DFT results

With revTPSS, we obtain for wurtzite InAs (P63mc) a volume of 28.6 Å³ per atom. Measurements on InAs (F-43m) find a volume of 27.79 Å³/atom (diffraction).

Calculations on Cd8S4Se3Te (P3m1) with r²SCAN yield a volume of 27.9 Å³ per atom.

With r²SCAN+rVV10, we obtain for MoCl4 (C2/m) a volume of 23.0 Å³ per atom.

With r²SCAN, we obtain for ScZr2Ga2 (P4/mbm) a volume of 20.0 Å³ per atom.